compound	symmetry	case	functional	remark	calculated band gap [eV]	measured
SrMnO2	Pna21	-	HSE	-	2.4	-
ordered Rb0.5K0.5SbO2	C2, #5	-	HSE	-	3.1	-
ZnIn2PbCl6	R3, #146	-	HSE	-	3.5	-
Mg2InN	-	thin film exposing the (11-20) face, ~8 Å thick, indexed on the ordered crystal's axes, outermost In replaced by Al	HSE	-	0.0	-
W	-	-1.5% strain along [110], no Poisson relaxation	HSEsol	-	0.0	unstrained W (Im-3m): band gap 0 eV (a metal, no gap)
Nb2PdTe6	C2/m, #12	-	HSE	-	0.0	-
SrScZn2	P4/mmm	-	r²SCAN	-	0.0	-
Cr3CoB2	Fmm2	-	HSE	-	0.0	-
Sc2S3	Fddd, #70	-0.8% [001] uniaxial strain	HSE	-	1.9	unstrained Sc2S3 (Fddd): band gap 2.8 eV
S	C2/m	at 2 GPa	GW (G0W0 from HSE06)	-	1.3	S (Fddd) at ambient pressure: band gap 2.6 eV (300 K)
BeCd3Se4	P-43m, #215	-	HSE	-	2.1	-
MgHg2Zn3Te6	Pmm2, #25	at 3 gigapascals	DSH+SOC	-	1.6	-
Cs2CdSeS	Ima2, #46	-	GGA-PBEsol	-	2.1	-
AgAlSe2	P42/m, #84	-	DFT-LDA	-	2.2	AgAlSe2 (I-42d): band gap 2.55 eV
NaBaAgSiO4	P213, #198	-	HSE	-	3.6	-
CdHg2Zn3S6	Pmm2, #25	-	PBE0-1/3	-	3.1	-
K3DySi2O7	P63/mcm, #193	-	HSE	4f levels left out	5.3	-
HfTa4	C2/m, #12	-	rev-vdW-DF2	-	0.0	-
Ag2SiTe3	C2/c, #15	-	HSE	-	0.6	-
BaSbF5	Pbcm, #57	-	HSE	-	6.1	-
MnCo	Pm-3m, #221	-	r²SCAN	-	0.0	-
MgPb2S3	P-3m1	-	HSE	-	0.9	-
Tl3YBi2S6	C2/m, #12	-	HSE	-	1.5	-
(11-20) ordered Hg0.5Zn0.5S0.5Se0.5 surface	R3m, #160	4.0 Å slab	HSE	-	2.8	-